Calculated properties

| crystal | space group | case | measured | functional | remark | result |
|---|---|---|---|---|---|---|
| CaFe2ScN3 | Cm, monoclinic | - | - | r²SCAN | - | net magnetization 0.00 μ_B/atom |
| Sr9LaPd4In2 | P1, triclinic | middle one of the dopant pairs | - | r²SCAN | - | d_min(La–La) 4.378 angstrom |
| ScNbV4 | F-43m, cubic | - | - | PET-OMAD-S (machine-learned potential) | - | lowest q = 0 optical phonon frequency ν_opt (minus sign if imaginary) 101.7 cm^-1 |
| LaPd15Bi4 | P4/mmm, tetragonal | - | - | r²SCAN | - | real dielectric function ε1(633 nm) -4.6; dielectric loss factor ε″ at 633 nm wavelength 33 |
| RbErS2 (10-11) covered by LaAsTe (001), coincidence cell 3 | - | - | - | r2SCAN+rVV10 with HSE06 band edges | 4f levels left out | VBO (LaAsTe − RbErS2) 1.25 eV; CBO (LaAsTe − RbErS2) -1.46 eV |
| ordered Mg0.25Cd0.5Zn0.25Se | I-4, tetragonal | - | - | DD-RSH-CAM with spin-orbit coupling | - | theoretical DD-RSH-CAM Eg(min. direct) − Eg(fundamental) 0.00 eV |
| ordered Ga0.5Al0.5PO4 | C2, monoclinic | temp. 300 K | - | r²SCAN | - | median heat-carrier speed 2.9 km s⁻¹ |
| perovskite CaSnO3 (010)/tetragonal ZrO2 (001) | - | - | - | r2SCAN+rVV10 | - | ideal work of separation 1.77 J m-2; minimum interfacial distance 2.00 angstrom; interfacial dipole -1.07 eV |
| Tl2MgF4 | I4/mmm, tetragonal | - | - | r²SCAN | - | average Bader volume of Tl 27.4 Å³; average Bader volume of Mg 4.4 Å³; average Bader volume of F 13.8 Å³ |
| Mo6Co7 | R-3m | - | - | r2SCAN with spin–orbit coupling | - | spin contribution to the magnetization 0.81 T |
| FeNb3Se8 | P-3m1, trigonal | (0001)-oriented surface | - | r2SCAN+rVV10 | - | surface energy γ 0.20 J m-2 |
| NbWTi2C4 | R-3m, rhombohedral | neutral Nb vacancy, supercell of 32 atoms | - | GGA-PBEsol | - | DOS near EF (about ±0.4 eV) 0.302 states/eV per atom |
| PbGe2F6 | C2/m, monoclinic | neutral Pb self-interstitial, 36-atom supercell, referenced to the pure elements | - | GGA-PBEsol | - | E_form 2.96 eV |
| Rb6PdGe4Cl24 | C2/m | (11-3) surface | - | r2SCAN+rVV10 | - | surface energy γ 0.14 J m-2 |
| La2MgPt4Sb3 | P-4m2 | - | - | r²SCAN | - | ratio of absorption cross-section to particle volume for a small sphere suspended in water at wavelengths of 400 to 700 nm 17 μm²/μm³; ratio of absorption cross-section to particle volume for a small sphere suspended in water at wavelengths of 700 to 1350 nm 8.0 μm²/μm³ |
| Zr2AgAl | I4/mmm, tetragonal | - | - | r²SCAN | - | ΔEf -0.24 eV atom⁻¹ |
| Sr2RuIrSi2 | P-4m2, tetragonal | - | - | r²SCAN | - | electric field gradient Vzz at Sr -3.06 ×10²¹ V/m²; EFG asymmetry parameter η at the Sr site 0.03; magnitude of e²qQ/h at the Sr site 22.6 MHz; highest-frequency Sr NQR line 3.76 MHz; electric field gradient Vzz at Ru 5.81 ×10²¹ V/m²; EFG asymmetry parameter η at the Ru site 0.00 |
| LaY2ScS6 | R3, rhombohedral | - | - | r2SCAN+rVV10 | - | linear pressure coefficient of Eg -7.6 meV/GPa; theoretical band-gap deformation potential dE_g/d ln V 0.54 eV; theoretical rate of change of the minimum vertical gap with the natural logarithm of volume -0.08 eV; inverse volume compressibility 71.3 GPa |
| TlInTiF6 | Cm, monoclinic | - | - | r2SCAN+U | - | thallium 6s occupation number per atom 1.9; normalized first moment of the occupied Tl 6s projected density of states about the VBM -2.89 eV; thallium 6p occupation number per atom 0.4; normalized first moment of the occupied Tl 6p projected density of states about the VBM -3.64 eV; indium 5s occupation number per atom 1.7; normalized first moment of the occupied In 5s projected density of states about the VBM -0.83 eV |
| Heusler Co2TaGa | - | - | volume = 12.99 Å³/atom (diffraction) | r²SCAN | - | volume per atom 12.9 Å³/atom |
| ordered Mg0.2Cd0.8Se | I-4, tetragonal | - | - | r²SCAN | - | B0 52 GPa |
| MgRhP | P-62m, hexagonal | - | - | r²SCAN | - | electric field gradient Vzz at Mg 0.37 ×10²¹ V/m²; EFG asymmetry parameter η at the Mg site 0.34; magnitude of e²qQ/h at the Mg site 1.79 MHz; highest-frequency Mg NQR line 0.525 MHz; electric field gradient Vzz at Rh -2.47 ×10²¹ V/m²; EFG asymmetry parameter η at the Rh site 0.42 |
| bilayer with In2Se3-tet on top of Bi2Te3 | - | - | - | r2SCAN+rVV10 | - | binding energy per unit area 12.60 meV Å⁻²; interlayer spacing 3.599 angstrom |
| La2Ti4O11 | C2/c, monoclinic | - | - | r2SCAN with spin–orbit coupling | - | spin splitting of the valence band 0.00 meV; linear-in-k valence-band spin-splitting parameter 0.00 eV Å; conduction band spin-splitting energy 0.00 meV; CB spin-splitting coefficient α 0.00 eV Å |
| double perovskite La2NiTiO6 | - | paired Ni-on-Ti and Ti-on-Ni antisites, charge: 0 | - | r2SCAN+U | - | close anti-site pair energy 0.65 eV |
| Sc2Co4BCSi2 | Amm2, orthorhombic | - | - | GGA-PBEsol | - | lowest q = 0 optical phonon frequency ν_opt (minus sign if imaginary) 130.0 cm^-1 |
| Li5TaO5 | C2/m, monoclinic | Ta on the Li site, 4i Wyckoff site with reduced coordinates (0.29, 0, 0.15) | - | DD-RSH-CAM | further charges may be stable | trap level Et − Ev (0/−) 6.16 eV; trap depth Ec − Et (0/−) 1.14 eV |
| Tl3Sc3PaS8 | R-3m | - | - | HSE | - | max. abs. magnetic moment per Pa atom (within atomic spheres) 0.86 Bohr magnetons |
| Y24UMo3O48 | R-3, rhombohedral | - | - | r²SCAN | - | ρ_calc 5.50 g cm⁻³; ΔE vs. competing phases 1 meV per atom; atomization energy per atom 7.02 eV atom⁻¹ |
| Rb2ThF6 | P-62m, hexagonal | - | - | r²SCAN | - | stiffness coefficient c11 70.7 GPa; stiffness coefficient c12 36.4 GPa; stiffness coefficient c13 23.3 GPa; stiffness coefficient c33 125 GPa; stiffness coefficient c44 15.9 GPa |
| Au | Im-3m, cubic | (1 0 0)-oriented surface, outermost layer Au, subsurface Au | Au (fcc, Fm-3m): mean surface energy = 1.4 J/m² | r²SCAN | - | surface energy γ 1.14 J m-2 |
| Mg4CuZn | I422, tetragonal | - | - | r²SCAN | - | average net Bader charge per Mg atom 1.21 e; average net Bader charge per Cu atom -2.47 e; average net Bader charge per Zn atom -2.38 e |